Ag2Sr [P6/mmm] by r2SCAN meta-GGA -> density ρ 6.30 g/cm^3, formation energy ΔEcp relative to the most competing phases 15 meV per atom, crystal binding energy relative to isolated atoms 2.78 eV/atom, density of states at the Fermi energy 0.37 per eV per atom
gallium arsenide, (001) in-plane biaxial strain of -1.5% by GGA-PBEsol -> longitudinal sound speed in the polycrystalline material 4.976 km/s, transverse wave speed cT in a polycrystalline solid 2.842 km/s, Debye temperature from elastic wave velocities 333.9 K [experimental value: unstrained GaAs (F-43m): longitudinal speed of sound = 5.24 km/s, transverse speed of sound = 3.35 km/s (single crystal, 300 K, piezoelectrically active shear mode); unstrained GaAs (cubic, F-43m): Debye temperature = 344 K]
CdNa4P2 [R-3m] by r2SCAN+rVV10 -> cell volume per atom 26 Å³ per atom
molybdenum phosphide [P63/mmc] by r2SCAN meta-GGA -> net magnetization 0.0 μ_B/atom
RhLaS3 [Cmcm] by r2SCAN meta-GGA -> net magnetization 0.0 μ_B/atom
Ra2ScNbO6 [Fm-3m] by HSE06 hybrid DFT -> theoretical lowest direct bandgap 4.25 eV
La5SbAs4 [P4/nmm], (001) surface by r2SCAN+rVV10 -> E_vac − EF 4.3 eV
Co7Mo3Nb3 [R3m], ε_[0001] = +1%, uniaxial by GGA-PBEsol -> theoretical band gap Eg 0.0 eV
GeSc2Se2Te2 [Imm2] by GGA-PBEsol -> ΔEf -1.0 eV/atom
Se3MoO12 [P4] by HSE06 hybrid DFT -> theoretical band gap Eg 1.0 eV
Al2MoHf3N2 [P3m1] by DFT-LDA (remark: doubtful: it includes the strain energy of another functional's geometry) -> ΔEf -1.2 eV/atom
TaHgCsTe4 [I-4] by r2SCAN meta-GGA (remark: without LO-TO splitting) -> ω_max(Γ) 216 cm^-1
V2CuNaO6 [R3] by the RPA on the volume (on PBEsol's orbitals) -> volume in the random-phase approximation 10.35 Å³ per atom
thorium monotelluride [P-6m2] by GGA-PBE -> density ρ 9.45 g/cm^3, formation energy ΔEcp relative to the most competing phases 43 meV per atom, crystal binding energy relative to isolated atoms 5.40 eV/atom, density of states at the Fermi energy 0.57 per eV per atom [experimental value: ThTe (CsCl type, Pm-3m): density = 10.65 g/cm³ (X-ray density)]
NaBa2LuO6 [C2] by r2SCAN meta-GGA -> density ρ 6.09 g/cm^3, formation energy ΔEcp relative to the most competing phases 119 meV per atom, crystal binding energy relative to isolated atoms 5.01 eV/atom
wurtzite cadmium selenide [P63mc] by rSCAN -> cell volume per atom 29 Å³ per atom [experimental value: volume = 28.05 Å³/atom (diffraction)]